Compound, Symmetry, Case, experiment, Theory, Remark, Result
Zr2NiS4, Fd-3m, -, -, r²SCAN, -, ε2^inter(0.5 eV) 23; ε2^inter(0.75 eV) 22; ε2^inter(1 eV) 31; ε2^inter(1.25 eV) 26; ε2^inter(1.5 eV) 17; ε2^inter(2 eV) 6.8
carbon disulfide (CS2), Cmce, under an applied pressure of 2 GPa, -, LDA, -, calculated band gap Eg 1.77 eV
NbInS2, P-6m2, -, -, r²SCAN, -, unscreened Drude ħω_p 3.12 eV; minimum unscreened plasma energy over polarizations 2.59 eV; energy of the lowest-lying plasmon 19.43 eV; percentage of solar radiation absorbed by an opaque slab 52 %; fraction of daylight transmitted by a 10-nm-thick film 42 %; hyperbolic bandwidth 0.24 eV
La2Rh2Sn, C2/c, -, -, r²SCAN, -, G-modulus 22.8 GPa; Young's modulus E 63.2 GPa; Poisson ratio 0.39; theoretical density 8.51 g/cm^3; bulk modulus under hydrostatic loading 91.6 GPa; universal anisotropy factor AU 0.49
YInSe2, R3m, "neutral Y vacancy, 28-atom cell, from the pure elements", -, MS-PBEl, doubtful: it includes the strain energy of another functional's geometry, formation energy E_f 4.35 eV
Sb2TeSe2, R-3m, electrons, -, HSE06 + spin-orbit coupling, -, "Seebeck coefficient (1e+18 cm⁻³ doping, 600 K) -460 uV/K; Seebeck coefficient (1e+19 cm⁻³ doping, 600 K) -302 uV/K; Seebeck coefficient (1e+20 cm⁻³ doping, 600 K) -157 uV/K; Seebeck coefficient (1e+21 cm⁻³ doping, 600 K) -89 uV/K"
Ir4YB4, P4_2/n, -, -, r²SCAN + spin-orbit coupling, "The undoped crystal's own electrons and holes change the coefficient by 10 μV/K or more up to 10²¹ per cm³ at 300 K, up to 10²¹ at 600 K and up to 10²¹ at 900 K, and the second set's often at heavier doping and lower temperature too. Those values hang on the overlap, and on giving electrons and holes the same relaxation time. r2SCAN can close a real gap. HSE06 gives these bands no gap", intrinsic S at 300 K 9 uV/K; intrinsic S at 600 K 10 uV/K; intrinsic S at 900 K 13 uV/K
B2 RuAl, Pm-3m, -, a = 2.992 Å (diffraction), LAK, -, lattice parameter along the a axis 3.006 Å
SnBiAs2, R3m, -, -, r²SCAN+rVV10, -, ε2^inter(3 eV) 24; ε2^inter(5 eV) 7.3
Ir2Na, Fd-3m, lattice fixed to that of NaPt2, -, optB88-vdW, -, mean density of states in a window of roughly ±0.2 eV centred on EF 1.954 states/eV per atom
BeCdGe2As4, I-4, at 300 K, -, r²SCAN, -, phonon thermal conductivity 14 W m⁻¹ K⁻¹; monoisotopic lattice thermal conductivity 15 W m⁻¹ K⁻¹; phonon thermal conductivity for a grain size of 100 nm 5.4 W m⁻¹ K⁻¹; phonon thermal diffusivity 8.5 mm²/s; volumetric heat capacity at constant volume 1.68 MJ/(m³ K); specific-heat-weighted anharmonic phonon linewidth in percent of frequency 0.56
Pt4PdLa, P-6m2, -, -, r²SCAN, -, N_5d(EF) of La in states/(eV·La atom) 0.19; N_4f(EF) of La in states/(eV·La atom) 0.043; N_4d(EF) of Pd in states/(eV·Pd atom) 0.43; N_5d(EF) of Pt in states/(eV·Pt atom) 0.63
Pd5PtSn2, Pbam, -, -, r²SCAN, -, EFG Vzz (Sn) 0.20 ×10²¹ V/m²; asymmetry parameter of the electric field gradient at Sn 0.39
ZnRh3, C2/m, -, -, r²SCAN, -, hyperbolic bandwidth 0.00 eV; interband ε2 averaged over 800–2500 nm 77
AlCr4C2P, P-6m2, -, -, r²SCAN, -, bulk resistivity times mean free path along the axis where the product is largest 42.6 ×10⁻¹⁶ Ω m²
Al4N2PAs, P3m1, lattice fixed to that of Ga4N2PAs, -, WC, -, calculated band gap Eg 0.00 eV